{"compound": "Rh5Zn2Al", "space_group": "I4/mmm, #139", "method": "DFT (r2SCAN)", "E_above_hull [meV/atom]": 103, "cohesion energy [eV per atom]": 4.66, "D(E_F) [per eV per atom]": 0.66, "bare Sommerfeld coefficient [mJ/(mol K²)]": 12.40, "volumetric mass density [g/cm^3]": 10.31}
{"compound": "La8Co3Rh", "space_group": "Cm, #8", "method": "DFT (r2SCAN)", "E_above_hull [meV/atom]": 143, "cohesion energy [eV per atom]": 4.31, "D(E_F) [per eV per atom]": 0.73, "bare Sommerfeld coefficient [mJ/(mol K²)]": 20.6, "volumetric mass density [g/cm^3]": 5.80}
{"compound": "Ca2Au4GaAl3", "space_group": "P-4m2", "method": "DFT (r2SCAN)", "E_above_hull [meV/atom]": 13, "cohesion energy [eV per atom]": 3.81, "D(E_F) [per eV per atom]": 0.38, "bare Sommerfeld coefficient [mJ/(mol K²)]": 9.0, "volumetric mass density [g/cm^3]": 8.40, "formation energy per atom including spin-orbit coupling [eV per atom]": -0.691}
{"compound": "MnAl", "space_group": "R-3m, #166", "method": "DFT (r2SCAN)", "E_above_hull [meV/atom]": 92, "cohesion energy [eV per atom]": 3.64, "D(E_F) [per eV per atom]": 0.45, "bare Sommerfeld coefficient [mJ/(mol K²)]": 2.14, "volumetric mass density [g/cm^3]": 4.82, "expt.": "MnAl (τ (L1_0), P4/mmm): density = 5.2 g/cm³"}
{"compound": "Ca5In4Sb5", "space_group": "P4nc, #104", "method": "r2SCAN+rVV10", "E_above_hull [meV/atom]": 88, "cohesion energy [eV per atom]": 3.30, "D(E_F) [per eV per atom]": 0.60, "bare Sommerfeld coefficient [mJ/(mol K²)]": 19.7, "volumetric mass density [g/cm^3]": 5.18, "formation energy per atom including spin-orbit coupling [eV per atom]": -0.759}
{"compound": "CeRh3B", "space_group": "Pm-3m, #221", "method": "DFT (r2SCAN)", "E_above_hull [meV/atom]": 0.0, "cohesion energy [eV per atom]": 6.09, "D(E_F) [per eV per atom]": 0.81, "bare Sommerfeld coefficient [mJ/(mol K²)]": 9.55, "volumetric mass density [g/cm^3]": 10.24, "expt.": "Sommerfeld coefficient = 10 mJ/(mol K²) (roughly, below 10 K, from the heat capacity, on a polycrystal)"}
{"compound": "PtAg2Au", "space_group": "R-3m", "method": "DFT (r2SCAN)", "E_above_hull [meV/atom]": 14, "cohesion energy [eV per atom]": 3.78, "D(E_F) [per eV per atom]": 0.33, "bare Sommerfeld coefficient [mJ/(mol K²)]": 3.12, "volumetric mass density [g/cm^3]": 15.17, "formation energy per atom including spin-orbit coupling [eV per atom]": -0.059}
{"compound": "Rh2HfSi", "space_group": "Cmcm, #63", "method": "DFT (r2SCAN)", "E_above_hull [meV/atom]": 20, "cohesion energy [eV per atom]": 6.51, "D(E_F) [per eV per atom]": 0.53, "bare Sommerfeld coefficient [mJ/(mol K²)]": 4.96, "volumetric mass density [g/cm^3]": 11.33, "formation energy per atom including spin-orbit coupling [eV per atom]": -1.030}
{"compound": "BaLaAl", "space_group": "Imm2, #44", "method": "DFT (r2SCAN)", "E_above_hull [meV/atom]": 86, "cohesion energy [eV per atom]": 3.41, "D(E_F) [per eV per atom]": 0.70, "bare Sommerfeld coefficient [mJ/(mol K²)]": 4.98, "volumetric mass density [g/cm^3]": 4.19}
{"compound": "Ag2AuSiSe4", "space_group": "I-42m, #121", "method": "r2SCAN+rVV10", "E_above_hull [meV/atom]": 105, "cohesion energy [eV per atom]": 3.39, "D(E_F) [per eV per atom]": 0.83, "bare Sommerfeld coefficient [mJ/(mol K²)]": 15.68, "volumetric mass density [g/cm^3]": 6.43, "formation energy per atom including spin-orbit coupling [eV per atom]": -0.163}
{"compound": "Co3RhSe8", "space_group": "C2/m, #12", "method": "r2SCAN+rVV10", "E_above_hull [meV/atom]": 68, "cohesion energy [eV per atom]": 3.87, "D(E_F) [per eV per atom]": 0.62, "bare Sommerfeld coefficient [mJ/(mol K²)]": 17.5, "volumetric mass density [g/cm^3]": 6.94}
{"compound": "MgZrGa2", "space_group": "P4/mmm, #123", "method": "DFT (r2SCAN)", "E_above_hull [meV/atom]": 8, "cohesion energy [eV per atom]": 3.75, "D(E_F) [per eV per atom]": 0.27, "bare Sommerfeld coefficient [mJ/(mol K²)]": 2.56, "volumetric mass density [g/cm^3]": 5.93}
{"compound": "CrPt2Cu", "space_group": "I4/mmm, #139", "method": "DFT (r2SCAN)", "E_above_hull [meV/atom]": 0.0, "cohesion energy [eV per atom]": 5.03, "D(E_F) [per eV per atom]": 0.38, "bare Sommerfeld coefficient [mJ/(mol K²)]": 3.60, "volumetric mass density [g/cm^3]": 15.07, "formation energy per atom including spin-orbit coupling [eV per atom]": -0.326}
{"compound": "BaSr2SnN", "space_group": "P4/mmm", "method": "r2SCAN+rVV10", "E_above_hull [meV/atom]": 39, "cohesion energy [eV per atom]": 3.65, "D(E_F) [per eV per atom]": 0.70, "bare Sommerfeld coefficient [mJ/(mol K²)]": 8.30, "volumetric mass density [g/cm^3]": 4.97, "formation energy per atom including spin-orbit coupling [eV per atom]": -0.782}
{"compound": "PtGe13Si17P", "space_group": "Pm, #6", "method": "DFT (r2SCAN)", "E_above_hull [meV/atom]": 50, "cohesion energy [eV per atom]": 4.35, "D(E_F) [per eV per atom]": 0.07, "bare Sommerfeld coefficient [mJ/(mol K²)]": 4.8, "volumetric mass density [g/cm^3]": 4.08, "formation energy per atom including spin-orbit coupling [eV per atom]": -0.013}
{"compound": "Fe6Ge5", "space_group": "C2/m, #12", "method": "DFT (r2SCAN)", "E_above_hull [meV/atom]": 103, "cohesion energy [eV per atom]": 4.26, "D(E_F) [per eV per atom]": 0.42, "bare Sommerfeld coefficient [mJ/(mol K²)]": 10.8, "volumetric mass density [g/cm^3]": 8.00}
{"compound": "Ca2Au4Ga3Sb", "space_group": "P-4m2, #115", "method": "DFT (r2SCAN)", "E_above_hull [meV/atom]": 70, "cohesion energy [eV per atom]": 3.45, "D(E_F) [per eV per atom]": 0.44, "bare Sommerfeld coefficient [mJ/(mol K²)]": 10.3, "volumetric mass density [g/cm^3]": 9.28, "formation energy per atom including spin-orbit coupling [eV per atom]": -0.571}
{"compound": "Pd4Ag3Au2", "space_group": "C2/m, #12", "method": "DFT (r2SCAN)", "E_above_hull [meV/atom]": 12, "cohesion energy [eV per atom]": 3.63, "D(E_F) [per eV per atom]": 0.33, "bare Sommerfeld coefficient [mJ/(mol K²)]": 6.93, "volumetric mass density [g/cm^3]": 13.02, "formation energy per atom including spin-orbit coupling [eV per atom]": -0.095}
{"compound": "TaCrMn4", "space_group": "F-43m, #216", "method": "DFT (r2SCAN)", "E_above_hull [meV/atom]": 156, "cohesion energy [eV per atom]": 3.95, "D(E_F) [per eV per atom]": 0.63, "bare Sommerfeld coefficient [mJ/(mol K²)]": 8.94, "volumetric mass density [g/cm^3]": 9.13, "formation energy per atom including spin-orbit coupling [eV per atom]": 0.111}
{"compound": "K3Ce3MnS8", "space_group": "R-3m, #166", "method": "r2SCAN+rVV10", "E_above_hull [meV/atom]": 69, "cohesion energy [eV per atom]": 4.74, "D(E_F) [per eV per atom]": 0.98, "bare Sommerfeld coefficient [mJ/(mol K²)]": 34.6, "volumetric mass density [g/cm^3]": 3.42}
{"compound": "Ca2PtCu3Sn4", "space_group": "P-4m2", "method": "DFT (r2SCAN)", "E_above_hull [meV/atom]": 62, "cohesion energy [eV per atom]": 3.88, "D(E_F) [per eV per atom]": 0.42, "bare Sommerfeld coefficient [mJ/(mol K²)]": 9.8, "volumetric mass density [g/cm^3]": 7.29, "formation energy per atom including spin-orbit coupling [eV per atom]": -0.411}
{"compound": "AgZn5", "space_group": "P-62m", "method": "DFT (r2SCAN)", "E_above_hull [meV/atom]": 0.0, "cohesion energy [eV per atom]": 1.74, "D(E_F) [per eV per atom]": 0.14, "bare Sommerfeld coefficient [mJ/(mol K²)]": 1.98, "volumetric mass density [g/cm^3]": 8.30}
{"compound": "Y3Rh2Ge7", "space_group": "Cmmm", "method": "DFT (r2SCAN)", "E_above_hull [meV/atom]": 70, "cohesion energy [eV per atom]": 4.91, "D(E_F) [per eV per atom]": 0.45, "bare Sommerfeld coefficient [mJ/(mol K²)]": 12.8, "volumetric mass density [g/cm^3]": 7.02}
{"compound": "SrLaSe2", "space_group": "R-3m", "method": "r2SCAN+rVV10", "E_above_hull [meV/atom]": 48, "cohesion energy [eV per atom]": 5.18, "D(E_F) [per eV per atom]": 0.44, "bare Sommerfeld coefficient [mJ/(mol K²)]": 4.16, "volumetric mass density [g/cm^3]": 5.51}